Computed values

r2SCAN+U gives monoclinic CuRuO<sub>2</sub> (P2<sub>1</sub>/m) a formation energy of -0.86 eV/atom. r2SCAN+rVV10 gives Rb3Ac2PuS6 (C2/m) a formation energy of -2.10 eV/atom. r2SCAN meta-GGA predicts that tetragonal TaMoIr<sub>6</sub> (P4/mmm) has a formation energy of -0.52 eV/atom. r2SCANh predicts that orthorhombic Ba<sub>2</sub>Nb<sub>2</sub>O<sub>7</sub> (Cmcm) has a formation energy of -3.18 eV/atom. DFT-LDA predicts that monoclinic MgCu<sub>7</sub>O<sub>8</sub> (Cm) (remark: doubtful: it includes the strain energy of another functional's geometry) has a formation energy of -0.83 eV/atom. r2SCAN meta-GGA predicts that U2CoIr3 (P63/mmc) has a formation energy of -0.55 eV/atom. r2SCAN+rVV10 predicts that tetragonal La<sub>2</sub>YAlN (P4/mmm) has a formation energy of -0.93 eV/atom. r2SCAN meta-GGA gives orthorhombic ScNiRh (Imma) a formation energy of -0.64 eV/atom. r2SCAN+SOC predicts that orthorhombic TiRu<sub>6</sub>Si<sub>5</sub> (Cmmm) (remark: doubtful: it includes the strain energy of another functional's geometry) has a formation energy of -0.74 eV/atom. PBEsol+D3 gives monoclinic LuBiO<sub>4</sub> (P2/c) (remark: doubtful: it includes the strain energy of another functional's geometry) a formation energy of -2.21 eV/atom. r2SCAN meta-GGA predicts that trigonal MgBr<sub>2</sub> (P-3m1) has a formation energy of -1.72 eV/atom. When it is measured, the formation enthalpy is -524.2 kJ/mol (powder, 298 K, solution calorimetry). r2SCAN+U gives Co2FeO6Sn (R3, no. 146) a formation energy of -1.52 eV/atom. r2SCAN+U gives AlWO4 (P21/c) a formation energy of -2.62 eV/atom. PET-OMat-S (machine-learned potential) gives tetragonal Nb<sub>3</sub>C<sub>2</sub> (P4/mbm) a formation energy of -0.17 eV/atom. r2SCAN meta-GGA predicts that hexagonal SrPt<sub>2</sub>Hg<sub>3</sub> (P6/mmm) has a formation energy of -0.37 eV/atom. r2SCAN meta-GGA predicts that hexagonal Ca<sub>2</sub>CuZn<sub>2</sub>As<sub>3</sub> (P6<sub>3</sub>/mmc) has a formation energy of -0.86 eV/atom.